{"compound": "BaSnNb2O8", "space_group": "C2/m, No. 12", "method": "r²SCAN", "slope of Eg versus pressure [meV/GPa]": 9.9, "calculated bandgap volume deformation potential αV [eV]": -0.30, "modulus of hydrostatic compression [GPa]": 30.2}
{"compound": "C12H12CoN8", "space_group": "P21/c, No. 14", "method": "r²SCAN+rVV10", "slope of Eg versus pressure [meV/GPa]": 11.3, "calculated bandgap volume deformation potential αV [eV]": -0.22, "calculated direct band gap deformation potential ∂Eg,dir/∂ln V [eV]": -0.38, "fractional change in magnetic moment per fractional change in volume": -0.02, "modulus of hydrostatic compression [GPa]": 19.9}
{"compound": "CsNaHgSe2", "space_group": "Cmme, No. 67", "method": "r²SCAN+rVV10", "slope of Eg versus pressure [meV/GPa]": 62.9, "calculated bandgap volume deformation potential αV [eV]": -1.13, "calculated direct band gap deformation potential ∂Eg,dir/∂ln V [eV]": -1.31, "modulus of hydrostatic compression [GPa]": 18.0}
{"compound": "Cs7Co4Se8", "space_group": "C2/c", "method": "r²SCAN+rVV10", "slope of Eg versus pressure [meV/GPa]": -37.1, "calculated bandgap volume deformation potential αV [eV]": 0.71, "calculated direct band gap deformation potential ∂Eg,dir/∂ln V [eV]": 0.64, "fractional change in magnetic moment per fractional change in volume": 0.02, "modulus of hydrostatic compression [GPa]": 19.3}
{"compound": "InSe3", "space_group": "P1, No. 1", "method": "r²SCAN+rVV10", "slope of Eg versus pressure [meV/GPa]": -21.1, "calculated bandgap volume deformation potential αV [eV]": 0.39, "calculated direct band gap deformation potential ∂Eg,dir/∂ln V [eV]": 0.14, "modulus of hydrostatic compression [GPa]": 18.3}
{"compound": "RbCrF5", "space_group": "Pmc21", "method": "r²SCAN+U", "slope of Eg versus pressure [meV/GPa]": -22.2, "calculated bandgap volume deformation potential αV [eV]": 0.47, "calculated direct band gap deformation potential ∂Eg,dir/∂ln V [eV]": 0.47, "fractional change in magnetic moment per fractional change in volume": 0.01, "modulus of hydrostatic compression [GPa]": 21.3}
{"compound": "Ca5Sn2Te2", "space_group": "Cmce", "method": "r²SCAN+rVV10", "slope of Eg versus pressure [meV/GPa]": 24.3, "calculated bandgap volume deformation potential αV [eV]": -1.02, "calculated direct band gap deformation potential ∂Eg,dir/∂ln V [eV]": -0.13, "modulus of hydrostatic compression [GPa]": 42.0}
{"compound": "LaCrF6", "space_group": "Fm-3m", "method": "r²SCAN+U", "slope of Eg versus pressure [meV/GPa]": 31.9, "calculated bandgap volume deformation potential αV [eV]": -2.66, "calculated direct band gap deformation potential ∂Eg,dir/∂ln V [eV]": -2.67, "fractional change in magnetic moment per fractional change in volume": 0.06, "modulus of hydrostatic compression [GPa]": 83.4}
{"compound": "kieserite-type NiSeO4·H2O", "method": "r²SCAN+U", "slope of Eg versus pressure [meV/GPa]": 14.7, "calculated bandgap volume deformation potential αV [eV]": -0.82, "calculated direct band gap deformation potential ∂Eg,dir/∂ln V [eV]": -1.41, "fractional change in magnetic moment per fractional change in volume": 0.00, "modulus of hydrostatic compression [GPa]": 56.1}
{"compound": "Cu3InO6", "space_group": "Cmmm", "method": "r²SCAN", "slope of Eg versus pressure [meV/GPa]": -2.4, "calculated bandgap volume deformation potential αV [eV]": 0.46, "calculated direct band gap deformation potential ∂Eg,dir/∂ln V [eV]": 0.46, "fractional change in magnetic moment per fractional change in volume": 0.02, "modulus of hydrostatic compression [GPa]": 188}
{"compound": "Fe9O10", "space_group": "P-1", "method": "r²SCAN+U", "slope of Eg versus pressure [meV/GPa]": -12.3, "calculated bandgap volume deformation potential αV [eV]": 2.02, "calculated direct band gap deformation potential ∂Eg,dir/∂ln V [eV]": 0.18, "fractional change in magnetic moment per fractional change in volume": 0.11, "modulus of hydrostatic compression [GPa]": 164}
{"compound": "BaAu2GeSeS3", "space_group": "P1, No. 1", "method": "r²SCAN+rVV10", "slope of Eg versus pressure [meV/GPa]": -133, "calculated bandgap volume deformation potential αV [eV]": 4.58, "calculated direct band gap deformation potential ∂Eg,dir/∂ln V [eV]": 5.08, "modulus of hydrostatic compression [GPa]": 34.4}
{"compound": "InV3O8", "space_group": "P1, No. 1", "method": "r²SCAN+U", "slope of Eg versus pressure [meV/GPa]": -30.7, "calculated bandgap volume deformation potential αV [eV]": 4.18, "calculated direct band gap deformation potential ∂Eg,dir/∂ln V [eV]": 4.67, "fractional change in magnetic moment per fractional change in volume": 0.32, "modulus of hydrostatic compression [GPa]": 136}
{"compound": "Cu2MnGeTe4", "space_group": "I-42m, No. 121", "method": "r²SCAN+rVV10", "slope of Eg versus pressure [meV/GPa]": 28.6, "calculated bandgap volume deformation potential αV [eV]": -1.55, "calculated direct band gap deformation potential ∂Eg,dir/∂ln V [eV]": -1.55, "fractional change in magnetic moment per fractional change in volume": 0.14, "modulus of hydrostatic compression [GPa]": 54.0}
{"compound": "HP-Bi2O3", "method": "r²SCAN", "slope of Eg versus pressure [meV/GPa]": -22.2, "calculated bandgap volume deformation potential αV [eV]": 0.92, "calculated direct band gap deformation potential ∂Eg,dir/∂ln V [eV]": 0.92, "modulus of hydrostatic compression [GPa]": 41.5, "experiment": "bulk modulus 32.8 GPa (equation of state from high-pressure diffraction)"}
{"compound": "C12H12CoN4O4", "space_group": "C2/c", "method": "r²SCAN+rVV10", "slope of Eg versus pressure [meV/GPa]": -27.9, "calculated bandgap volume deformation potential αV [eV]": 0.41, "calculated direct band gap deformation potential ∂Eg,dir/∂ln V [eV]": 0.44, "fractional change in magnetic moment per fractional change in volume": -0.03, "modulus of hydrostatic compression [GPa]": 14.8}
{"compound": "CrV(PO4)2F2", "space_group": "P-1", "method": "r²SCAN+U", "slope of Eg versus pressure [meV/GPa]": -6.2, "calculated bandgap volume deformation potential αV [eV]": 0.40, "calculated direct band gap deformation potential ∂Eg,dir/∂ln V [eV]": 0.63, "fractional change in magnetic moment per fractional change in volume": 0.00, "modulus of hydrostatic compression [GPa]": 64.3}
{"compound": "BaCaMnSe3", "space_group": "Cmcm, No. 63", "method": "r²SCAN+rVV10", "slope of Eg versus pressure [meV/GPa]": -64.1, "calculated bandgap volume deformation potential αV [eV]": 2.42, "calculated direct band gap deformation potential ∂Eg,dir/∂ln V [eV]": 1.29, "fractional change in magnetic moment per fractional change in volume": 0.07, "modulus of hydrostatic compression [GPa]": 37.7}
{"compound": "Mg14TiVO16", "space_group": "P4/mmm", "method": "r²SCAN+U", "slope of Eg versus pressure [meV/GPa]": 37.6, "calculated bandgap volume deformation potential αV [eV]": -6.29, "fractional change in magnetic moment per fractional change in volume": 0.10, "modulus of hydrostatic compression [GPa]": 167}
{"compound": "Ba2CuSi2O7", "space_group": "P-421m, No. 113", "method": "r²SCAN", "slope of Eg versus pressure [meV/GPa]": 3.3, "calculated bandgap volume deformation potential αV [eV]": -0.30, "calculated direct band gap deformation potential ∂Eg,dir/∂ln V [eV]": -0.35, "fractional change in magnetic moment per fractional change in volume": 0.04, "modulus of hydrostatic compression [GPa]": 91.8}
{"compound": "C3H14AgClN6OS3", "space_group": "P-1, No. 2", "method": "r²SCAN+rVV10", "slope of Eg versus pressure [meV/GPa]": -25.7, "calculated bandgap volume deformation potential αV [eV]": 0.39, "calculated direct band gap deformation potential ∂Eg,dir/∂ln V [eV]": 0.47, "modulus of hydrostatic compression [GPa]": 15.0}
{"compound": "Ca2YTaO6", "space_group": "Pc, No. 7", "method": "r²SCAN", "slope of Eg versus pressure [meV/GPa]": 12.6, "calculated bandgap volume deformation potential αV [eV]": -1.63, "modulus of hydrostatic compression [GPa]": 129}
{"compound": "SeS2", "space_group": "C2, No. 5", "method": "r²SCAN+rVV10", "slope of Eg versus pressure [meV/GPa]": -191, "calculated bandgap volume deformation potential αV [eV]": 2.34, "calculated direct band gap deformation potential ∂Eg,dir/∂ln V [eV]": 1.47, "modulus of hydrostatic compression [GPa]": 12.2}
{"compound": "HfZrRh2Sb2", "space_group": "R3m, No. 160", "method": "r²SCAN", "slope of Eg versus pressure [meV/GPa]": 9.6, "calculated bandgap volume deformation potential αV [eV]": -1.46, "calculated direct band gap deformation potential ∂Eg,dir/∂ln V [eV]": -0.94, "modulus of hydrostatic compression [GPa]": 151}
{"compound": "BaAg2AlF8", "space_group": "P-1, No. 2", "method": "r²SCAN", "slope of Eg versus pressure [meV/GPa]": 18.8, "calculated bandgap volume deformation potential αV [eV]": -0.77, "calculated direct band gap deformation potential ∂Eg,dir/∂ln V [eV]": -0.84, "fractional change in magnetic moment per fractional change in volume": 0.00, "modulus of hydrostatic compression [GPa]": 40.9}
{"compound": "YSeF", "space_group": "P4/nmm, No. 129", "method": "r²SCAN", "slope of Eg versus pressure [meV/GPa]": -28.3, "calculated bandgap volume deformation potential αV [eV]": 2.79, "calculated direct band gap deformation potential ∂Eg,dir/∂ln V [eV]": 2.79, "modulus of hydrostatic compression [GPa]": 98.7}
{"compound": "Sr2Ca2SbAsO", "space_group": "I4mm, No. 107", "method": "r²SCAN+rVV10", "slope of Eg versus pressure [meV/GPa]": -36.4, "calculated bandgap volume deformation potential αV [eV]": 1.94, "calculated direct band gap deformation potential ∂Eg,dir/∂ln V [eV]": 2.06, "modulus of hydrostatic compression [GPa]": 53.3}
{"compound": "BaAl2Te2Se2", "space_group": "Cccm, No. 66", "method": "r²SCAN+rVV10", "slope of Eg versus pressure [meV/GPa]": -11.2, "calculated bandgap volume deformation potential αV [eV]": 0.30, "calculated direct band gap deformation potential ∂Eg,dir/∂ln V [eV]": -0.27, "modulus of hydrostatic compression [GPa]": 27.1}
{"compound": "FeAsO4", "space_group": "Imma", "method": "r²SCAN+U", "slope of Eg versus pressure [meV/GPa]": 2.1, "calculated bandgap volume deformation potential αV [eV]": -0.19, "calculated direct band gap deformation potential ∂Eg,dir/∂ln V [eV]": -0.17, "fractional change in magnetic moment per fractional change in volume": 0.07, "modulus of hydrostatic compression [GPa]": 93.7}
{"compound": "BaCuCrTe3", "space_group": "P21/m, No. 11", "method": "r²SCAN+rVV10", "slope of Eg versus pressure [meV/GPa]": 15.3, "calculated bandgap volume deformation potential αV [eV]": -0.61, "calculated direct band gap deformation potential ∂Eg,dir/∂ln V [eV]": -0.61, "fractional change in magnetic moment per fractional change in volume": 0.46, "modulus of hydrostatic compression [GPa]": 39.7}
{"compound": "CuMg2Nb2O8", "space_group": "C2/c, No. 15", "method": "r²SCAN", "slope of Eg versus pressure [meV/GPa]": -20.7, "calculated bandgap volume deformation potential αV [eV]": 2.83, "calculated direct band gap deformation potential ∂Eg,dir/∂ln V [eV]": 2.97, "fractional change in magnetic moment per fractional change in volume": -0.06, "modulus of hydrostatic compression [GPa]": 137}
{"compound": "CdAs2", "space_group": "I4122, No. 98", "method": "r²SCAN+rVV10", "slope of Eg versus pressure [meV/GPa]": 6.4, "calculated bandgap volume deformation potential αV [eV]": -0.30, "calculated direct band gap deformation potential ∂Eg,dir/∂ln V [eV]": -0.57, "modulus of hydrostatic compression [GPa]": 46.6}